Q: What does r2SCAN meta-GGA give for infinite-layer CaCuO₂ (uniaxially strained by -2% along [100]) (remark: without LO-TO splitting)?
A: The highest zone-center phonon frequency is 669 cm-1.
In experiments on CaCuO2 (infinite-layer, P4/mmm), the highest zone-centre phonon is 573 cm⁻¹ (film, 300 K, infrared reflectivity).

Q: What does r2SCAN meta-GGA give for Y₂ScSbO₇ in No. 74 (remark: without LO-TO splitting)?
A: The highest zone-center phonon frequency is 812 cm-1.